Computed values

| Compound | Space group | System | Functional | Computed smallest valence-to-conduction band gap at the same k-point [eV] | experimental value |
|---|---|---|---|---|---|
| Sn2TaNbO7 | Cm | +2% uniaxial strain along [001] | HSE06 | 2.808 | - |
| CaNOY | P4/mmm, tetragonal | - | r2SCAN | 1.144 | - |
| BaBi₂O₆Sr₂ | I4/mmm, tetragonal | - | r2SCAN | 1.560 | - |
| cubic double perovskite BYNO | - | (001) biaxial strain, ε = +0.8% | r2SCAN | 3.463 | unstrained Ba2YNbO6 (Fm-3m): band gap = 3.8 eV (powder, diffuse reflectance) |
| antiperovskite Ca₃OSn | - | (110) biaxial strain, ε = +1.5% | GW (G0W0@r2SCAN) | 0.767 | - |
| ordered Ba₀.₅Sr₀.₅AgP | P-3m1, trigonal | - | N12 | 0.575 | - |
| BeMg₃Te₄ | Cm, monoclinic | uniaxial [010] strain of -1% | CAM-B3LYP | 5.922 | - |
| HgCN2 | P21/c | +3% biaxial strain in the (010) plane, other dimensions held | CAM-B3LYP | 6.470 | - |